Simulation summary

spinel magnesium scandium selenide, Zr dopant on a Sc site by HSE06 → transition level above valence band (+1/0) 1.79 eV, transition level below conduction band (+1/0) 0.24 eV
calcium metagermanate perovskite in No. 62 by LDA → formation energy -2.65 eV per atom; vs experiment: CaGeO3 (triclinic, P-1): formation enthalpy = -1285.3 kJ/mol (298 K)
orthorhombic Pt₃Sr₂Si₅ in No. 72 by r²SCAN → plasma frequency 3.37 eV, rms Fermi velocity 5.26 ×10⁵ m/s, resistivity times mean free path 24.3 ×10⁻¹⁶ Ω m², lowest plasma frequency 2.89 eV, highest plasma frequency 3.80 eV, resistivity times mean free path along best axis 19.8 ×10⁻¹⁶ Ω m²
monoclinic Au₆Mg₅Y in No. 10 by r²SCAN → mean Bader basin volume (Y) 14.2 Å³, mean Bader basin volume (Mg) 5.9 Å³, mean Bader basin volume (Au) 29.9 Å³
monoclinic Ca₂SeS₂ in No. 12 by r²SCAN → mean distance from the Ca site to its 9 nearest neighbours 3.075 Å
tetragonal Pd₉NiMn₂ in No. 123 by r²SCAN → magnetisation 0.81 T
orthorhombic Zn₃Au₂ in No. 43 by r²SCAN → resistivity times mean free path along worst axis 15.4 ×10⁻¹⁶ Ω m²
rhombohedral InBiCa₂O₆ in No. 146 by r²SCAN → shear modulus 58 GPa, Young's modulus 152 GPa
trigonal Pd₂ZrO₆ in No. 162 by PBEsol → elastic constant C13 174.9 GPa, elastic constant C33 228.1 GPa, elastic constant C44 127.8 GPa, Poisson's ratio (Hill average) 0.319, longitudinal speed of sound in a polycrystal 7.082 km/s, transverse speed of sound in a polycrystal 3.653 km/s
Ca₂GeO₄(101) with an Y₂Ge₂O₇(100) overlayer by r²SCAN+rVV10 → work of separation 1.58 J/m², shortest distance across 2.20 Å, interface dipole 3.08 eV
orthorhombic SnHfS₃ in No. 62, vanadium dopant on a Hf site by r²SCAN+rVV10 with HSE06 band edges → zero phonon line (electron capture at charge 0) 1.16 eV, relaxation energy (electron capture at charge 0) 0.29 eV, mean phonon energy (electron capture at charge 0) 33 meV, lower bound on the Huang Rhys factor (electron capture at charge 0) 8.7, classical barrier to nonradiative capture (electron capture at charge 0) 0.67 eV, emission peak if radiative (electron capture at charge 0) 0.87 eV
C18H30Cl2O2P2PtS2 in P-1 by r²SCAN+rVV10 → field gradient Vzz (P) 9.22 ×10²¹ V/m², field gradient's asymmetry (P) 0.88, field gradient Vzz (O) 12.4 ×10²¹ V/m², field gradient's asymmetry (O) 0.93, quadrupole coupling size (O) 7.68 MHz, highest NQR line (O) 2.05 MHz
orthorhombic InZnCu₆ in No. 25 by r²SCAN → density 9.06 g/cm³, energy above competing phases 28 meV/atom, cohesive energy 3.43 eV/atom, states at Fermi level 0.28 per eV per atom
Ag6ThBr12 in R-3 by r²SCAN+rVV10 → field gradient Vzz (Ag) 3.93 ×10²¹ V/m², field gradient's asymmetry (Ag) 0.41, field gradient Vzz (Th) -4.19 ×10²¹ V/m², field gradient's asymmetry (Th) 0.00, quadrupole coupling size (Th) 315 MHz, highest NQR line (Th) 94.5 MHz
monoclinic C₄H₂CsN₃O₄ in No. 14 by r²SCAN+rVV10 → electrons per atom (filled shells, N 2p) 3.3, band centre from the valence band top (filled shells, N 2p) -4.36 eV, electrons per atom (filled shells, H 1s) 0.5, band centre from the valence band top (filled shells, H 1s) -8.46 eV
orthorhombic Hf₂PbSrO₆ in No. 44 by HSE06 → calculated least direct gap 4.83 eV, calculated band gap with spin-orbit coupling 4.21 eV, calculated least direct gap with spin-orbit coupling 4.34 eV
monoclinic Sn₄Mg₇Sr₃ in No. 12 by HSE06 → calculated band gap 0.00 eV
MgWO₄(010)/cubic GaN(110) interface by r²SCAN+rVV10 with HSE06 band edges → valence offset (film less substrate) -1.86 eV, conduction offset (film less substrate) -0.05 eV
ZrTiN in Pmmn by r²SCAN → shear modulus 93.2 GPa, Young's modulus 235 GPa, Poisson ratio 0.26, density 5.86 g/cm³, hydrostatic bulk modulus 155 GPa, universal anisotropy index 0.37
rhombohedral InS (indium monosulfide) in No. 160, (0001) face, terminated by S over In, from the bulk band edges by r²SCAN+rVV10 → surface ionization energy 6.00 eV
Pt₂Si(101) with a CoSi₂(110) overlayer, coincidence cell 3 by r²SCAN+rVV10 → work of separation 3.02 J/m², shortest distance across 2.33 Å, contact potential -0.0326 eV
tetragonal TaScBa₂O₆ in No. 123 by WC (remark: doubtful: it includes the strain energy of another functional's geometry) → formation energy -3.37 eV per atom
monoclinic BaAsSe₂ in No. 5 by r²SCAN + spin-orbit coupling → undoped conductivity over relaxation time (best conducting, 900 K) 0.0029 ×10¹⁸ per Ω m s, undoped conductivity over relaxation time (second, 900 K) 0.0020 ×10¹⁸ per Ω m s, undoped conductivity over relaxation time (third, 900 K) 0.00061 ×10¹⁸ per Ω m s
monoclinic Na₂CrO₄·4H₂O in No. 14, (011) face, terminated by H over H and Na₂O₃ by r²SCAN → filled surface states above valence top 0.63 eV, empty surface states below conduction bottom 0.14 eV, tensile surface stress averaged over directions 0.3 N/m
tetragonal ordered AgTa₀.₅Nb₀.₅O₃ in No. 123 by PBEsol → energy of mixing from AgTaO3 and AgNbO3 in the Pm-3m structure 0.331 meV/atom
tetragonal Li₄OBr₂ in No. 139 by r²SCAN → lowest optical phonon at the zone centre (negative if imaginary) 89.14 cm⁻¹, mean electronic relative permittivity 3.231, long-wavelength refractive index (mean over directions) 1.798, birefringence (extraordinary less ordinary index) 0.001
IrO2 in Pa-3, -3% biaxial strain in the (001) plane by PBEsol → volume 9.4 Å³ per atom; vs experiment: unstrained IrO2 (P42/mnm): volume = 10.68 Å³/atom (diffraction)
CsLa(SeO4)2 in P-3 by r²SCAN → electrons per atom (filled shells, Cs 5p) 6.0, band centre from the valence band top (filled shells, Cs 5p) -5.28 eV, electrons per atom (filled shells, La 5d) 1.0, band centre from the valence band top (filled shells, La 5d) -3.00 eV, electrons per atom (filled shells, La 4f) 0.2, band centre from the valence band top (filled shells, La 4f) -1.76 eV
KC2S2 in I4/mmm by r²SCAN+D3(BJ) (remark: without LO-TO splitting) → highest zone-center phonon 1475 cm⁻¹
tetragonal Sn₂CaSb in No. 123, -3% isotropic strain within the (001) plane by HSE06 (remark: without LO-TO splitting) → highest zone-center phonon 204 cm⁻¹
orthorhombic HgSbAs in No. 24 by rev-vdW-DF2 → formation energy 0.09 eV per atom
zinc-blende HgSe in F-43m by revPBE → formation energy -0.10 eV per atom; vs experiment: formation enthalpy = -59.5 kJ/mol (298 K)